First-principles data

Q: What does r2SCAN+rVV10 give for K2AgAuTe2 in P-6m2, #187?
A: The ΔHf is -0.7 eV atom⁻¹.

Task: estimate the r2SCAN result for Cs2MgAuAs in P63/mmc, #194.
Answer: atomic volume 38 Å³/atom

Q: What does HSE06 give for CaYRhGe2 in C2/m, #12?
A: The theoretical band gap is 0.0 eV.

Q: What does r2SCAN give for Ba2Sn3O8 in C2/m (at 300 K)?
A: The phonon thermal conductivity is 6.6 W m-1 K-1, the lattice thermal conductivity κ_pure of isotopically pure material is 6.6 W m-1 K-1, the phonon thermal conductivity for a grain size of 100 nm is 3.9 W m-1 K-1, the phonon thermal diffusivity is 3.2 mm²/s, the heat capacity at constant volume (Cv) is 2.04 MJ/(m³ K) and the heat-capacity-weighted anharmonic linewidth (% of frequency) is 1.7.

Task: estimate the r2SCAN+rVV10 result for K2AmCl6 in P21/c, #14.
Answer: electron effective mass mn* (density of states) 5.2 m_0, effective density of states for electrons at T = 300 K 3e+20 per cm³, separation between the lowest conduction band and the next one of the same spin 0.00 eV, absolute energy difference between the majority- and minority-spin conduction band edges 2.25 eV, hole mass 3.9 m_0 and mh* (DOS) 2.8 m_0

Task: estimate the HSE06 + spin-orbit coupling result for conduction-band electrons in CaMg5Se6 in C2/m, #12.
Answer: S at carrier concentration 1e+18 cm⁻³ and T = 900 K -593 μV/K, S at carrier concentration 1e+19 cm⁻³ and T = 900 K -396 μV/K, S at carrier concentration 1e+20 cm⁻³ and T = 900 K -210 μV/K and S at carrier concentration 1e+21 cm⁻³ and T = 900 K -73 μV/K

Q: What does r2SCAN give for Tl3Mn2VSe6 in C2/m, #12?
A: The EFG tensor eigenvalue Vzz for Mn is 0.78 ×10²¹ V/m², the asymmetry parameter η of the Mn EFG tensor is 0.26, the unsigned quadrupole coupling constant (QCC) of Mn is 6.20 MHz, the Mn NQR frequency ν_NQR (highest line) is 1.83 MHz, the EFG tensor eigenvalue Vzz for V is 2.26 ×10²¹ V/m² and the asymmetry parameter η of the V EFG tensor is 0.43.

Task: estimate the r2SCAN result for TiZn3 on In2AsP(001).
Answer: interfacial energy 0.32 J m⁻²

Task: estimate the r2SCAN+rVV10 result for K3LaCe2Se6 in C2/m.
Answer: EFG tensor eigenvalue Vzz for La 4.27 ×10²¹ V/m², asymmetry parameter η of the La EFG tensor 0.01, unsigned quadrupole coupling constant (QCC) of La 21.3 MHz and La NQR frequency ν_NQR (highest line) 4.55 MHz

Q: What does PBEsol give for NiPd3Ag in C2/c, #15 (remark: doubtful: it relaxed to a cell whose proportions differ from the given one's by over 8%)?
A: The atomic volume is 14 Å³/atom.

Q: What does r2SCAN+rVV10 with HSE06 band edges give for Li replacing Cd in MgCdTe2 in P-4m2, #115 (under the most favorable growth conditions for the defect) (remark: further charges may be stable)?
A: The defect formation energy at the valence band maximum (q = +1) is 1.13 eV, the defect formation energy at the valence band maximum (q = 0) is 1.04 eV and the defect formation energy at the valence band maximum (q = -1) is 1.40 eV.

Q: What does r2SCAN + spin-orbit coupling give for electrons in Sr5SnSe6 in C2/m?
A: The largest ratio of power factor to scattering time at 300 K is 10 ×10¹⁰ W/(m K² s), the largest ratio of power factor to scattering time at 600 K is 28 ×10¹⁰ W/(m K² s) and the largest ratio of power factor to scattering time at 900 K is 46 ×10¹⁰ W/(m K² s).

Task: estimate the r2SCAN result for the (010) facet of TiNb2Mo6 in P-1, #2 (13.3 Å thick film).
Answer: DOS within ~0.2 eV of EF 0.780 states/eV per atom

Q: What does r2SCAN give for Fe5Ni2Pt in I4/mmm?
A: The elastic modulus c11 is 219 GPa, the elastic modulus c12 is 213 GPa, the elastic modulus c13 is 147 GPa, the elastic modulus c33 is 268 GPa, the elastic modulus c44 is 61.9 GPa and the elastic modulus c66 is 118 GPa.

Task: estimate the r2SCAN + spin-orbit coupling result for CsKHfO3 in Cmcm, #63.
Answer: r2SCAN band gap with spin-orbit coupling 4.29 eV

Q: What does r2SCAN give for NaSnAs in R3m, #160?
A: The ΔHf is -0.4 eV atom⁻¹.

Task: estimate the PBEsol result for PtPd2 in P-3m1, #164 (biaxially strained by +3% in the (0001) plane).
Answer: lowest zone-center optical phonon frequency (negative if imaginary) 90.99 cm-1

Measurements on LaMgGa (P-62m) find a volume of 25.56 Å³/atom (diffraction).
Q: What does r2SCAN give for LaMgGa in Pnma, #62?
A: The atomic volume is 26 Å³/atom.

Task: estimate the TPSS result for Ti3GaC in Pm-3m.
Answer: DOS within ~0.2 eV of EF 0.613 states/eV per atom

Q: What does HSE06 give for a configurationally random alloy of AlSb0.636As0.364 in F-43m, #216?
A: The theoretical band gap with SOC is 1.59 eV and the theoretical band-gap bowing is 0.65 eV.

Q: What does r2SCAN+U give for tetragonal MnSiO3 garnet?
A: The ab-plane effective electron mass is 0.41 m_0 and the effective electron mass in the c direction is 0.43 m_0.

Q: What does r2SCAN give for the (11-20) facet of Zr6PtSb2 in P-62m, #189 (terminated by 2 Zr, with PtSb2 beneath and, on the other side, Zr-terminated, with 2 Zr beneath)?
A: The mean surface excess energy per unit area is 1.64 J m⁻² and the mean tensile surface stress averaged over in-plane directions is 0.7 N/m.

Task: estimate the r2SCAN result for Nb5GeB2 in I4/mcm.
Answer: ρλ along the worst axis 22.9 ×10⁻¹⁶ Ω m²

Q: What does r2SCAN give for Y5AlSn2 in I4/mcm, #140?
A: The asymmetry parameter η of the Sn EFG tensor is 0.74.